Computed values

When RuBe2 [P63/mmc] is calculated with DFT (r2SCAN), the bulk modulus is 211 GPa. When PdAu2Bi3 [P6322] is calculated with DFT (r2SCAN), the bulk modulus is 89 GPa. We ran DFT (PBEsol) on indium(I) chloride [Cmcm] and found that its bulk modulus is 22 GPa. We ran PET-OMAD-S (machine-learned potential) on Li2PdGa [F-43m] and found that its bulk modulus is 73 GPa. We ran DFT (r2SCAN) on gadolinium cuprate [I4/mmm] and found that its bulk modulus is 157 GPa. We ran DFT (PBE) on platinum monoboride [P63/mmc] and found that its bulk modulus is 260 GPa. We ran DFT (r2SCAN) on PbPd2O2 [C2/c] (spin-unpolarized) and found that its bulk modulus is 85 GPa. When cesium iodide [Fm-3m] is calculated with DFT (PBEsol), the bulk modulus is 10 GPa. Experimentally, CsI (CsCl type, Pm-3m) has a bulk modulus of 12.6 GPa (286 K, adiabatic, from single-crystal constants, ultrasonic pulse). We ran DFT-LDA on Na [Im-3m] and found that its bulk modulus is 9 GPa. As measured, it has a bulk modulus of 6.4 GPa (bcc). We ran r2SCAN+U on MgNiO2 [R-3m] and found that its bulk modulus is 189 GPa. When zinc-blende gallium antimonide is calculated with PBE+D3(BJ), the bulk modulus is 49 GPa. In experiments on it, the bulk modulus is 57 GPa. We ran DFT (PBEsol) on Ga2AlP2N [Cm] and found that its bulk modulus is 105 GPa. When rutile GeO2 [P42/mnm] is calculated with DFT (PBEsol), the bulk modulus is 230 GPa. In the lab, GeO2 (P42/mnm) shows a bulk modulus of 265 GPa (rutile type, K' fixed at 4, high-pressure X-ray diffraction). When Li3BO3 [Pnma] is calculated with r2SCAN+rVV10, the bulk modulus is 66 GPa. When AgRh3 [Pm-3m] is calculated with PET-OMAD-S (machine-learned potential), the bulk modulus is 231 GPa. We ran DFT (PBEsol) on wurtzite boron nitride (pressure: 16 GPa) and found that its bulk modulus is 444 GPa. When BN (wurtzite, P63mc) at ambient pressure is measured, the bulk modulus is 400 GPa (300 K). When MgZn2O3 [P3m1] (under uniaxial strain of +1.5% in the [0001] direction) is calculated with DFT (PBEsol), the bulk modulus is 133 GPa. When HgMgS2 [R3m] is calculated with DFT (PBEsol), the bulk modulus is 59 GPa. We ran PET-OMAD-S (machine-learned potential) on Sc2TiB6 [R-3m] and found that its bulk modulus is 201 GPa. When MnCoSn [P63/mmc] is calculated with DFT (r2SCAN), the bulk modulus is 127 GPa. We ran r2SCAN+rVV10 on BiP6F3 [P-1] and found that its bulk modulus is 40 GPa. We ran DFT (r2SCAN) on BaAlBO4 [P31c] and found that its bulk modulus is 120 GPa. When CuAu-I-type Ga2AsSb is calculated with DFT (PBEsol), the bulk modulus is 59 GPa. When VPt [P4/mmm] is calculated with DFT (r2SCAN), the bulk modulus is 223 GPa.